When ZnB3O7H3 (space group P2_1/c) is calculated with r²SCAN, the electron effective mass at 13° from the c axis is 0.60 m0 and the effective electron mass m*e (⊥ to that direction) is 0.56 m0. We ran r²SCAN+U shifted to the HSE06 gap on the rubidium copper manganese chloride Rb3CuMn2Cl9 (space group C2/m) and found that its computed absorption onset energy minus bandgap is 0.00 eV, its photon energy hν at the 10 per micron onset of direct absorption is 2.06 eV and its theoretical maximum power conversion efficiency of a 0.5 μm thick solar cell from direct absorption is 31.3 %. We ran r²SCAN on the barium silver tantalum oxide Ba2AgTaO6 (space group Fm-3m) (calculated at 300 K) and found that its cutoff frequency for 50% of the phonon heat transport in 100 nm grains is 90 cm⁻¹ and its cutoff frequency for 90% of the phonon heat transport in 100 nm grains is 263 cm⁻¹. When vacancy-mediated Y self-diffusion in Y2Al intermetallic (space group Pnma) (path: the easiest) is calculated with r²SCAN on a learned potential's paths, the activation energy for migration is 0.49 eV. We ran r²SCAN on Cu31Zn6Ga14 intermetallic (space group R3m) and found that its density is 8.50 g/cm^3, its energy relative to competing phases is 26 meV atom⁻¹, its cohesive energy Ec is 3.41 eV/atom and its DOS(EF) is 0.15 per eV per atom. We ran GGA-PBEsol on Au2RbPSe4 (space group I222) (under biaxial strain of +2.25% in the (001) plane, other dimensions fixed) and found that its average electron effective mass is 0.83 m0. We ran HSE on the barium chromium selenide BaCrSe2 (space group P4/nmm) and found that its computed min. direct gap is 0.78 eV. We ran r²SCAN on Ag2AuZn intermetallic (space group P4/mmm) and found that its Ag-4d N(EF) per eV per Ag atom is 0.049, its Au-5d N(EF) per eV per Au atom is 0.075 and its Zn-3d N(EF) per eV per Zn atom is 0.004. We ran r²SCAN on the cesium sodium rhodium chloride Cs2NaRhCl6 (space group P-3m1) and found that its mean atomic volume is 29.7 A^3/atom. We ran r²SCAN+rVV10 on BaPtAuSb2 (space group P21/m) and found that its intensity reflection coefficient at 450 nm is 46 %, its intensity reflection coefficient at 550 nm is 43 %, its intensity reflection coefficient at 633 nm is 42 % and its intensity reflection coefficient at 650 nm is 44 %. We ran r²SCAN+rVV10 on PbSnGeCl6 (space group P42nm) and found that its 6s orbital population per Pb atom (occupied states) is 2.0, its DOS-weighted average of E − E_VBM over occupied Pb 6s states is -6.99 eV, its 6p orbital population per Pb atom (occupied states) is 1.2, its 5s orbital population per Sn atom (occupied states) is 1.9, its DOS-weighted average of E − E_VBM over occupied Sn 5s states is -4.90 eV and its 5p orbital population per Sn atom (occupied states) is 1.3. When Hf2ZrZn intermetallic (space group P4/mmm) is calculated with r²SCAN, the intensity reflection coefficient at 450 nm is 50 %, the intensity reflection coefficient at 550 nm is 57 %, the intensity reflection coefficient at 633 nm is 58 % and the intensity reflection coefficient at 650 nm is 58 %. When amorphous Ti72Ta21Lu7 oxide is calculated with r²SCAN+rVV10 (remark: a learned potential made the glass), the glass-limit thermal conductivity at 300 K from Cahill's formula is 1.0 W/m·K, the high-temperature k_min from the Cahill model is 1.2 W/m·K, the compressional wave velocity is 5.35 km/s and the transverse speed of sound is 2.87 km/s. We ran r²SCAN+rVV10 on MoK2O2S2 (space group C2/c) and found that its EFG Vzz (K) is -1.32 ×10²¹ V/m², its η of the EFG at K is 0.98, its modulus of the potassium nuclear quadrupole coupling e²Qq/h is 1.92 MHz, its maximum potassium nuclear quadrupole resonance (NQR) frequency is 1.10 MHz, its EFG Vzz (Mo) is -4.09 ×10²¹ V/m² and its η of the EFG at Mo is 0.97. When BaBiO5As (space group C2/m) is calculated with r²SCAN shifted to the HSE06 gap, the static index of refraction (electronic only) is 1.96, the electronic dielectric constant is 3.85, the index of refraction at 589 nm is 2.01, the birefringence in the long-wavelength limit is 0.070, the double refraction for 589 nm light is 0.080 and the reciprocal dispersive power is 30. We ran HSE on In2Al2PAs3 (space group Fmm2) and found that its lattice parameter a is 8.233 Å, its cell parameter along the b axis is 8.259 Å, its c-axis length is 11.69 Å, its density is 4.508 g/cm^3, its avg. NN distance rNN is 2.467 Å and its average distance from Al to its 4 nearest neighbors is 2.457 Å. When Y3Au2In3 (space group P-62m) is calculated with r²SCAN, the EFG Vzz (Y) is -5.08 ×10²¹ V/m², the η of the EFG at Y is 0.96, the EFG Vzz (In) is -9.00 ×10²¹ V/m², the η of the EFG at In is 0.06, the modulus of the indium nuclear quadrupole coupling e²Qq/h is 168 MHz and the maximum indium nuclear quadrupole resonance (NQR) frequency is 28.0 MHz. When the potassium chromium vanadium chloride KCrVCl6 (space group P-31c) is calculated with r²SCAN+U+rVV10, the me* (DOS) is 12 m0, the conduction-band effective DOS at 300 K is 1e+21 per cm³, the spacing of the two lowest conduction bands in the spin channel of the CBM is 0.00 eV, the opposite-spin CB edge relative to the overall CB minimum is 1.39 eV, the density-of-states mass md* for holes is 20 m0 and the Nv at 300 K is 2.3e+21 per cm³. We ran r²SCAN on Sr2ScTaO6 (space group Fm-3m) and found that its r2SCAN gap without SOC is 3.73 eV. We ran PET-OMATPES (a learned potential that was trained on r²SCAN), at its own relaxed structure and not DFT's on B20 GaPd and found that its formation energy is -0.66 eV/atom. Experiment gives it a formation enthalpy of -143.2 kJ/mol (powder, direct synthesis calorimetry). We ran r²SCAN on BaSbF7 (space group P-1) and found that its shear modulus μ is 16.5 GPa, its Young's modulus (Y) is 42.0 GPa, its Poisson ratio is 0.27, its density is 4.88 g/cm^3, its bulk modulus B is 29.9 GPa and its A^U is 0.62. When PtCe2P2O (space group C2/m) is calculated with r²SCAN, the Drude plasma energy ħΩ_p is 1.04 eV, the rms electron group velocity at EF is 0.92 ×10⁵ m/s, the ρ0 × λ is 53.1 ×10⁻¹⁶ Ω m², the ωp,min is 0.54 eV, the highest plasma frequency ωp in any direction is 1.22 eV and the ρλ along the most favorable axis is 38.3 ×10⁻¹⁶ Ω m². We ran r²SCAN with HSE06 band edges on substitutional In on the Cd site (InCd) in SnCdCu2Se2S2 (space group Fmm2) and found that its (+/0) donor level above the valence band is 0.85 eV and its donor ionization energy (+/0) is 0.01 eV. When the europium zinc phosphide EuZn2P2 (space group P-3m1) is calculated with revPBE+D3, the formation energy is -0.75 eV/atom. When the copper manganese bromide Cu5MnBr12 (space group C2/m) is calculated with r²SCAN+U+rVV10, the distance to the convex hull is 14 meV atom⁻¹ and the density is 4.87 g/cm^3. We ran r²SCAN+rVV10 on In2Ba4Te2Se5 (space group P4/mbm) and found that its mean atomic volume is 32.3 A^3/atom. When VOF (space group P2/m) is calculated with r²SCAN+U, the distance to the convex hull is 44 meV atom⁻¹ and the density is 4.34 g/cm^3. Experimentally, VOF (rutile, P42/mnm) has a density of 4.41 g/cm³ (X-ray density, X-ray cell). We ran r²SCAN on YPdBC (space group P4/nmm) and found that its perceptual lightness L* is 70, its CIELAB red-green coordinate a* is -1, its b* (CIELAB color) is -2 and its CIELAB chroma C* is 3. When the (110) surface of Ti5In4Al (space group P4/mmm) is calculated with GGA-PBEsol, the surface energy σ is 1.46 J m-2. We ran r²SCAN on Li2AuGa (space group F-43m) and found that its shear modulus μ is 33 GPa and its Young's modulus (Y) is 85 GPa. We ran r²SCAN+rVV10 on SnSb6Te10 (space group R-3m) and found that its elastic tensor component C11 is 78.0 GPa, its elastic tensor component C12 is 19.5 GPa, its elastic tensor component C13 is 20.4 GPa, its elastic tensor component C33 is 36.4 GPa, its elastic tensor component C44 is 23.6 GPa and its elastic tensor component C14 is -12.0 GPa. We ran PBEsol+DMFT on the vanadium hafnium tantalum sulfide VHfTaS6 (space group R3) and found that its maximum PM-phase persistent d-shell moment is 1.823 μB, its maximum short-time (τ = 0) d-shell moment is 2.302 μB and its mass enhancement factor is 3.276.